Simulation summary

As measured, TiS (R-3m) has a volume of 14.86 Å³/atom (diffraction). Within DFT (PBEsol), TiS in P-6m2 is found to have an average volume per atom of 14.3 A^3/atom.
Within DFT (PBE), HfNb3N4 in Cm, #8 is found to have an average volume per atom of 10.9 A^3/atom.
Sr4Ta2O9 in P-3m1 was studied in DFT (r2SCAN), where its average volume per atom equals 15.3 A^3/atom.
LaPd3Al2 in P6/mmm, #191 was studied in DFT (r2SCAN), where its average volume per atom equals 18.3 A^3/atom.
TlVF6 in R-3, #148 was studied in DFT (r2SCAN), where its average volume per atom equals 14.9 A^3/atom.
Within r2SCAN+rVV10, Ti2O2N in P-3m1, #164 is found to have an average volume per atom of 10.4 A^3/atom.
NbPt in P63/mmc, #194 was studied in DFT (PBEsol), where its average volume per atom equals 18.6 A^3/atom.
When RbAu (Pm-3m) is measured, the volume is 34.64 Å³/atom (diffraction). RbAu (rubidium auride) in Pm-3m, #221 was studied in r2SCAN+rVV10, where its average volume per atom equals 32.7 A^3/atom.